{"compound": "lanthanum cobalt manganite", "space_group": "R-3, no. 148", "method": "SevenNet-0 (machine-learned potential)", "K0 [GPa]": 124}
{"compound": "FeMg₄O₅", "space_group": "P-1, no. 2", "experimental value": "Mg0.8Fe0.2O (alloy, cubic B1 (rocksalt), high-spin, Fm-3m): bulk modulus = 158 GPa (300 K, synchrotron powder XRD in diamond-anvil cell)", "method": "r²SCAN+U", "K0 [GPa]": 159}
{"compound": "AlC₂CsS₆", "space_group": "R-3, no. 148", "method": "SevenNet-0 (machine-learned potential)", "K0 [GPa]": 23}
{"compound": "Hf₆RhSn₂", "space_group": "P-62m, no. 189", "method": "r2SCAN meta-GGA", "K0 [GPa]": 130}
{"compound": "LaInS3", "space_group": "P21/m", "method": "r2SCAN meta-GGA", "K0 [GPa]": 70}
{"compound": "As₈Hf₃Sc₅", "space_group": "R-3m, no. 166", "method": "r2SCAN meta-GGA", "K0 [GPa]": 106}
{"compound": "Co₃La₈Rh", "space_group": "Cm, no. 8", "method": "r2SCAN meta-GGA", "K0 [GPa]": 31}
{"compound": "Ba₄Nb₂O₉", "space_group": "P-3m1, no. 164", "method": "r2SCAN meta-GGA", "K0 [GPa]": 85}
{"compound": "AsGaPd₅", "space_group": "P4/mmm, no. 123", "method": "r2SCAN meta-GGA", "K0 [GPa]": 169}
{"compound": "Mo₃Nb₄Rh", "space_group": "Pmmm, no. 47", "method": "r2SCAN meta-GGA", "K0 [GPa]": 226}
{"compound": "Sc4Rh5In", "space_group": "P4/mmm", "method": "r2SCAN meta-GGA", "K0 [GPa]": 155}
{"compound": "Pd₄ScSn", "space_group": "C2/m, no. 12", "method": "r2SCAN meta-GGA", "K0 [GPa]": 147}